First-principles data

Task: estimate the r2SCAN+D3 result for Mg(OH)2 in Fdd2.
Answer: energy of formation -1.86 eV/atom
Measurements on Mg(OH)2 (P-3m1) find a formation enthalpy of -924.8 kJ/mol (298.15 K, assessed experimental reference value).

Task: estimate the r2SCAN+rVV10 result for NaGdSe2 in R-3m.
Answer: energy of formation -1.96 eV/atom